In experiments on Na2 O13 Ti6 (C2/m), the formation enthalpy is -6320 kJ/mol (powder, 298.15 K, hydrofluoric acid solution calorimetry). optB88-vdW gives Na2 O13 Ti6 (space group No. 12) a ΔEf of -3.2 eV per atom.